{"formula": "HoMn2 (Fd-3m, 24 atoms per cell, diffraction)", "source": "measured", "cell volume": "415.1 Å³, or 17.29 Å³ per atom"}
{"formula": "Co3Sn2S2 (rhombohedral shandite, R-3m, hexagonal axes, 21 atoms per cell, hexagonal setting, powder XRD)", "source": "measured", "cell volume": "329.3 Å³, or 15.68 Å³ per atom"}
{"formula": "CrPbO4 (P21/c, 24 atoms per cell, diffraction)", "source": "measured", "cell volume": "352 Å³, or 14.67 Å³ per atom"}
{"formula": "La6S4BrN3 (Pnma, 56 atoms per cell, diffraction)", "source": "measured", "cell volume": "1317 Å³, or 23.52 Å³ per atom"}